{"compound": "CsFr3BrCl3", "space_group": "Amm2", "method": "DFT-PBEsol", "volume per atom [Å³/atom]": 44.3}
{"compound": "In2AgSbTe2", "space_group": "I-4m2", "system": "conduction-band electrons", "method": "r2SCAN + SOC", "remark": "The undoped crystal's own electrons and holes change the coefficient by 10 μV/K or more up to 10¹⁸ per cm³ at 300 K, up to 10¹⁸ at 600 K and up to 10¹⁹ at 900 K, and the second set's often at heavier doping and lower temperature too. Those values hang on the gap, and on giving electrons and holes the same relaxation time. r2SCAN usually makes a gap too narrow. HSE06 gives these bands a gap of 0.28 eV", "peak relaxation-time-normalized power factor at room temperature [×10¹⁰ W/(m K² s)]": 1.4, "peak relaxation-time-normalized power factor at 600 K [×10¹⁰ W/(m K² s)]": 9.1, "peak relaxation-time-normalized power factor at 900 K [×10¹⁰ W/(m K² s)]": 25}
{"compound": "ZnCdSe2", "space_group": "R3m", "system": "(11-20) surface plane, 10.3 Å slab", "method": "DFT-PBEsol", "surface IP [eV]": 5.66}
{"compound": "Ti2PtN", "space_group": "R-3m", "method": "DFT-r2SCAN", "ρ × λ parallel to the c axis [10⁻¹⁶ Ω m²]": 38.58}
{"compound": "FeCo2Si", "space_group": "Fm-3m", "system": "Si-site Pb (Pb_Si), substituted fraction x = 1/8", "method": "DFT-PBEsol", "density of states within about 0.4 eV of the Fermi energy [states/eV per atom]": 1.047, "spin polarisation near the Fermi level [%]": -62.91, "net spin magnetization integrated over the cell [Bohr magnetons]": 41.82, "highest spin moment of any atom [Bohr magnetons]": 2.757}
{"compound": "Bi3SbS6", "space_group": "P21/m", "method": "DFT-HSE06", "computed band gap [eV]": 1.85}
{"compound": "BaSrAuAs", "space_group": "F-43m", "method": "r2SCAN+rVV10 and r2SCAN", "electron polaron coupling constant α": 0.344, "polaron binding energy E_pol (electron) [meV]": 6.7, "electron effective mass including polaronic renormalisation [m₀]": 0.17, "effective longitudinal optical phonon frequency [meV]": 19}
{"compound": "VCrMnO4", "space_group": "Imma", "method": "r2SCAN+U shifted to the HSE06 gap", "optical absorption edge at 1 μm⁻¹ (direct transitions only) [eV]": 2.93, "computed onset–gap separation (E_onset − E_gap) [eV]": 0.30, "optical absorption edge at 10 μm⁻¹ (direct transitions only) [eV]": 3.00, "coefficient of direct absorption for 589 nm light [per μm]": 0.00, "limiting efficiency of a 0.5-micrometre-thick solar cell based on the direct absorption spectrum [%]": 4.5}
{"compound": "UNiBa2O6", "space_group": "Fm-3m", "method": "r2SCAN+U", "volume per atom [Å³/atom]": 14.6}
{"compound": "Hf3N4H2", "space_group": "R-3m", "method": "DFT-r2SCAN", "volume per atom [Å³/atom]": 10.6}
{"compound": "Ag4MgCa5", "space_group": "P4/mmm", "method": "DFT-r2SCAN", "Ag 4d orbital occupancy per atom": 9.9, "normalized first moment of the occupied Ag 4d projected density of states about E_F [eV]": -5.01}
{"compound": "V2WCo", "space_group": "P4/mmm", "method": "DFT-r2SCAN", "formation energy from the elements [eV/atom]": -0.06}
{"compound": "CrCsTe2", "space_group": "R3m", "method": "DFT-HSE06", "computed band gap [eV]": 1.07}
{"compound": "Mn2TiHf", "space_group": "P4/mmm", "method": "DFT-r2SCAN", "unscreened plasma frequency [eV]": 5.88, "Fermi velocity v_F (rms) [×10⁵ m/s]": 4.11, "ρ_0λ product [×10⁻¹⁶ Ω m²]": 6.60, "minimum plasma frequency [eV]": 5.83, "largest principal plasma frequency [eV]": 6.00, "product of bulk resistivity and mean free path (ρ_0λ) along the optimal axis [×10⁻¹⁶ Ω m²]": 6.04}
{"compound": "K4SiO4", "space_group": "P21/c", "method": "r2SCAN shifted to the HSE06 gap", "static refractive index n(0)": 1.58, "ion-clamped dielectric constant": 2.49, "optical constant n at 589 nm": 1.59, "birefringence Δn at long wavelengths": 0.006, "birefringence at 589 nm": 0.007, "constringence": 50}
{"compound": "Sn2Ca6Ge", "space_group": "P-62m", "method": "DFT-r2SCAN", "incompressibility [GPa]": 38}
{"compound": "Re2O13S2", "space_group": "Pba2", "method": "r2SCAN+rVV10", "incompressibility [GPa]": 23}
{"compound": "Cu7Ti2", "space_group": "C2/m", "method": "MACE-MPA-0 (machine-learned potential)", "incompressibility [GPa]": 136}
{"compound": "In2FePbO6", "space_group": "R3", "method": "r2SCAN+U", "absolute local spin moment on Fe including SOC [Bohr magnetons]": 3.94, "net μ_spin (SOC) [μB per formula unit]": 4.10}
{"compound": "Zn3HfRh8", "space_group": "P3m1", "method": "PET-MAD-S 1.6 (machine-learned potential)", "volume per atom [Å³/atom]": 15.3}
{"compound": "non-crystalline Ge35Te34Se31", "method": "r2SCAN with HSE06's shift", "remark": "a learned potential made the glass", "index of refraction (n) for 1550 nm light": 3.691}
{"compound": "InPd14Sb", "space_group": "P4/mmm", "method": "DFT-r2SCAN", "DOS at the Fermi level [per eV per atom]": 0.88}
{"compound": "C6H5F3N2OS", "space_group": "Pnma", "method": "r2SCAN+rVV10", "volume per atom [Å³/atom]": 10.6, "observed": "volume 11.46 Å³/atom (diffraction)"}
{"compound": "Sc2TmTl3Te6", "space_group": "C2/m", "method": "r2SCAN+rVV10", "remark": "4f levels left out", "ΔE_hull [meV/atom]": 2, "ρ_calc [g/cm3]": 7.12, "energy of formation including the spin-orbit interaction [eV/atom]": -1.084}